Calculated properties

Ag1 Al3 P2 Te2 (No. 115); r2SCAN; crystal density: 4.17 g/cc; signed distance to the hull of all other phases (positive above): 60 meV per atom; E_coh: 3.66 eV per atom
Mg6ZnSn (Amm2); r2SCAN; colour parameter L*: 94; CIE 1976 a* coordinate: 0.00; b*: 0.00; C* (CIELAB color): 0.00
BaNiPdO4 (Imma); r²SCAN+U; effective density of states in the valence band at room temperature: 3.3e+19 cm^-3; ΔE to next VB (same spin): 0.13 eV; energy separation between the spin-up and spin-down valence-band maxima: 0.56 eV
S8 V4 Zr1 (No. 194); r2SCAN; magnetic moment per atom: 0.0 Bohr magnetons per atom
Mg1 Pd1 Sm1 (No. 189); r2SCAN; a-axis plasma energy: 3.0 eV; plasma frequency ω_p along c: 3.9 eV
Ni3 Te4 (No. 227); HSE06; theoretical band-gap energy: 0.0 eV
Sm3Fe5O12 garnet; r²SCAN+U; effective density of states in the valence band at room temperature: 7.1e+19 cm^-3; ΔE to next VB (same spin): 0.00 eV; energy separation between the spin-up and spin-down valence-band maxima: 0.15 eV
Er2 O4 Se1 Si1 (No. 57); r2SCAN; elastic constant C44: 65.1 GPa; elastic constant C55: 57.0 GPa; elastic constant C66: 76.8 GPa
CuMg14CoO16 (Pmmm); r²SCAN+U; volume per atom: 9 Å^3/atom
HfPt3Se6Te2 (P3m1); SCAN+rVV10; N(E) within ~0.4 eV of E_F: 0.221 states/eV per atom
In1 Mg1 Y3 (No. 63); r2SCAN; shear modulus: 30.8 GPa; modulus of elasticity: 76.9 GPa; lateral contraction ratio ν: 0.25; crystal density: 4.77 g/cc; B: 51.3 GPa; A_U: 2.7
Ca1 Ce1 S4 Tl2 (No. 10); r²SCAN+rVV10; Tl 6s orbital occupancy per atom: 1.9; occupied Tl 6s band center relative to the valence band maximum: -4.26 eV; Tl 6p orbital occupancy per atom: 0.9; Ce 5d orbital occupancy per atom: 2.1; Ce 4f orbital occupancy per atom: 1.0; occupied Ce 4f band center relative to the valence band maximum: -1.35 eV
La1 Mg2 N4 Nb1 (No. 31), Nb vacancy, optimal growth conditions for forming the defect; r²SCAN with HSE06 band edges (remark: further charges may be stable); E_f(q = -3, E_F = E_VBM): 14.32 eV; E_f(q = -4, E_F = E_VBM): 16.17 eV; E_f(q = -5, E_F = E_VBM): 18.71 eV
FrLiSO3·2H2O (No. 8); r2SCAN; m_e* at 4° from c: 0.49 m₀; conduction-band effective mass along b: 0.93 m₀; electron eff. mass (4° off the (100) normal): 4.0 m₀
Ti5CuSn3 (P63/mcm); r2SCAN; nearest-neighbour Ti–Cu distance: 2.59 angstrom; nearest-neighbour Ti–Sn distance: 2.78 angstrom; closest Ti–Ti contact distance: 2.78 angstrom
LiAuIn2Te4 (I-42m); r²SCAN+rVV10; E_f: -0.5 eV per atom
B2 Fe2 Y1 (No. 2); r2SCAN; E_f: -0.3 eV per atom
tetragonal CsAuI3 perovskite (No. 139); HSE06; volume per atom: 45 Å^3/atom; vs expt.: volume 41.49 Å³/atom (297 K, diffraction)
Ag4 Mg1 Mo2 O24 Te8 (No. 1); r²SCAN+U; hole eff. mass (20° from [1−10]): 11 m₀; hole eff. mass (12° from [110]): 21 m₀
B20 PtAl (No. 198), (100) surface plane, PtAl-terminated, with PtAl beneath; r2SCAN; out-of-plane displacement of outer platinum atoms (positive away from the slab centre): -0.16 angstrom; out-of-plane displacement of outer aluminum atoms (positive away from the slab centre): -0.13 angstrom
Fe6 Sn1 V1 (No. 123); r2SCAN; N(E_F) including spin-orbit coupling: 0.68 per eV per atom
Ag2 As1 Sb1 Te4 (No. 10); r²SCAN+rVV10; D(E_F): 0.27 per eV per atom
Bi1 Na3 O3 (No. 217); r2SCAN; frequency of the strongest IR mode: 539 cm-1; intensity of the strongest infrared line: 1204 km/mol; total intensity of the IR-active modes: 2461 km/mol; maximum polar-mode LO frequency ω_LO: 625 cm-1
ilmenite-type LN (No. 148), (10-14) surface plane, O-terminated, with 2 O beneath, from the bulk band edges; r2SCAN; E_vac − E_VBM: 7.9 eV